Ba3Hf2O7 [I4/mmm, tetragonal] / an estimate of Ce³⁺'s light (r²SCAN+U ΔSCF and a learned potential's force constants, scaled to measurement) / estimated Ce³⁺ 5d→4f emission energy: 3.34 eV
Li2CaSiO4 [I-42m, tetragonal] / an estimate of Ce³⁺'s light (PBEsol ΔSCF and a learned potential's force constants, scaled to measurement) / estimated Ce³⁺ 5d→4f emission energy: 3.22 eV
Sr2Ca(BO3)2 [C2/m, monoclinic] / an estimate of Ce³⁺'s light (r²SCAN+U ΔSCF and a learned potential's force constants, scaled to measurement) / estimated Ce³⁺ 5d→4f emission energy: 2.22 eV
Sr2ScO3F [P4/nmm, tetragonal] / an estimate of Ce³⁺'s light (r²SCAN+U ΔSCF and a learned potential's force constants, scaled to measurement) / estimated Ce³⁺ 5d→4f emission energy: 2.83 eV
Ba2Ca3Si2N6 [C2/m, monoclinic] / an estimate of Ce³⁺'s light (r²SCAN+U ΔSCF and a learned potential's force constants, scaled to measurement) / estimated Ce³⁺ 5d→4f emission energy: 1.58 eV